DFT results

| Formula | Space group | Case | Method | Remark | Result | experiment |
|---|---|---|---|---|---|---|
| Sr3MgFe2O9 | P-3m1 | on the lattice of Ba3MgFe2O9 | r2SCAN | - | max. atomic spin moment ms 2.551 μB | - |
| MnMoBr₅ | C2/c | - | r2SCAN | - | max. atomic spin moment ms 4.417 μB | - |
| spinel Ni₂GeO₄ | - | ε_[110] = +3%, uniaxial | PBEsol | - | max. atomic spin moment ms 1.545 μB; strain energy 5.359 meV per atom; σ (uniaxial, tension positive) 5.922 GPa | unstrained Ni2GeO4 (spinel, Fd-3m): ordered moment 2.2 μB (for Ni, neutron diffraction) |
| SnNiCu₂O₄ | P2/m | - | r2SCAN | - | max. atomic spin moment ms 1.661 μB | - |
| NiP2O6 | C2/m | on the lattice of NiV2O6 | vdW-DF | - | max. atomic spin moment ms 1.627 μB | - |
| Ti₂HfSiO₈ | Imm2 | V_Ti (q = 0) (site 2 of 2), 48-atom supercell | HSE06 | doubtful: the cell's symmetry or starting geometry may have kept it from a lower structure | max. atomic spin moment ms 0.596 μB | - |
| BiCrCl6 | C2 | - | rVV10 | - | max. atomic spin moment ms 2.737 μB | - |
| CrGeF₆ | P1̄ | constrained to the CuGeF₆ lattice | LDA | - | max. atomic spin moment ms 3.899 μB | - |
| ErPO4 | I41/amd | - | r2SCAN | - | max. atomic spin moment ms 2.902 μB | - |
| CrCs₂F₆ | - | (110)-oriented film, roughly 13 Å in thickness, outermost F sites occupied by Br | HSE12 | - | max. atomic spin moment ms 2.431 μB | - |
| CuI₂O₆ | P2₁/m | - | mBEEF | - | max. atomic spin moment ms 0.703 μB | - |
| Fe₂Na₂OTe₂ | I4/mmm | constrained to the Na₂Fe₂OSe₂ lattice | HSE06 | - | max. atomic spin moment ms 3.468 μB | - |
| CrMgRbCl₆ | P312 | constrained to the RbMgCrBr₆ lattice | PBEsol | - | max. atomic spin moment ms 2.858 μB | - |
| Mn3FeGe2F12 | C2 | - | LDA+U | - | max. atomic spin moment ms 4.667 μB | - |
| C₁₀H₈Cl₂CuI₂N₂ | P1̄ | under uniaxial strain of +1.5% in the [100] direction, other dimensions fixed | HSE06+D3(BJ) | - | max. atomic spin moment ms 0.670 μB | - |
| TlMoOCl₄ | C2 | under uniaxial strain of +3% in the [001] direction, other dimensions fixed | r2SCAN+rVV10 | - | max. atomic spin moment ms 0.841 μB; strain energy 2.257 meV per atom; σ (uniaxial, tension positive) 1.181 GPa | - |
| V₂CuO₆ | P1̄ | (110) facet, thickness t = 6.4 Å | HSE06 | - | max. atomic spin moment ms 0.752 μB | - |
| C₁₀H₆Br₂CuI₄N₂ | P1̄ | - | r2SCAN | - | max. atomic spin moment ms 0.537 μB | - |
| RuLaBa₂O₆ | R3̄ | ε_[11̄00] = -0.8%, uniaxial | TASK | - | max. atomic spin moment ms 2.176 μB | unstrained RuLaBa2O6 (P-1): ordered moment 1.96 μB (powder, for Ru, neutron diffraction) |
| MnLaSbO₆ | P312 | -2% (101̄0) biaxial strain | B3PW91 | - | max. atomic spin moment ms 2.873 μB | - |
| VPbO₃ | P2₁/m | - | B1WC | - | max. atomic spin moment ms 1.006 μB | - |
| cubic double perovskite TaErBa₂O₆ | - | - | PBEsol+SOC | - | max. atomic spin moment ms 2.742 μB; maximum on-site orbital magnetic moment (absolute value) 4.296 μB | - |
| MoMnO₄ | P4/nbm | constrained to the CaMoO₄ lattice | vdW-DF2 | - | max. atomic spin moment ms 4.624 μB | - |